tetragonal ordered Mg0.6Zn0.4Se (space group I-4m2) (under uniaxial strain of +1% in the [110] direction) was studied in MACE-MPA-0 (machine-learned potential), where its volume per atom equals 26 Å³ per atom.

Within PBEsol, La7Bi3N2 (space group Cmmm) is found to have a volume per atom of 27 Å³ per atom.

Ti2CSb (space group P63/mmc) was studied in OFR2, where its volume per atom equals 15 Å³ per atom.

Within r²SCAN, tetragonal ordered SnAs0.8P0.2 (space group I4/mmm) is found to have a volume per atom of 23 Å³ per atom.

Within r²SCAN, orthorhombic Mg3VS4 (space group Cmmm) is found to have a volume per atom of 17 Å³ per atom.

monoclinic TaMo2Se6 (space group Cm) was studied in r2SCAN+D3(BJ), where its volume per atom equals 21 Å³ per atom.

La3Pd4Zn2 (space group C2/m) was studied in r²SCAN, where its volume per atom equals 22 Å³ per atom.

trigonal ScAuS2 (space group P3m1) was studied in HISS+SOC, where its volume per atom equals 21 Å³ per atom.

hexagonal rhodium (space group P-62m) was studied in r²SCAN, where its volume per atom equals 14 Å³ per atom. Measurements on Rh (Fm-3m) find a volume of 13.75 Å³/atom (diffraction).

LiNi2P2 (space group I4/mmm) was studied in r²SCAN, where its volume per atom equals 13 Å³ per atom. When it is measured, the volume is 13.04 Å³/atom (diffraction).

Within PET-OMat-S (machine-learned potential), tetragonal BaNi2P4 is found to have a volume per atom of 18 Å³ per atom.

Pd5PtAl6 (space group Immm) was studied in r²SCAN, where its volume per atom equals 14 Å³ per atom.